half-Heusler ZrNiSn (F-43m), temperature: 300
functional: Boltzmann equation in r²SCAN+rVV10
direction-averaged lattice thermal conductivity κL at room temperature from dispersion-corrected r2SCAN: 18.7 W/m-K
smallest eigenvalue of the κL tensor at room temperature (r2SCAN-BTE): 18.72 W/m-K
lattice thermal conductivity anisotropy ratio κ_max/κ_min at room temperature (BTE, r2SCAN): 1.00
mean relative phonon linewidth at room temperature (BTE, r2SCAN): 0.51 %
fraction of the phonon thermal conductivity carried by interband tunneling at room temperature (r2SCAN BTE): 0.66 %
measured: thermal conductivity = 18 W/(m K) (single crystal, 295 K, total conductivity)

Zr₂Ir (I4/mcm)
functional: DFT (r2SCAN)
bulk modulus: 140 GPa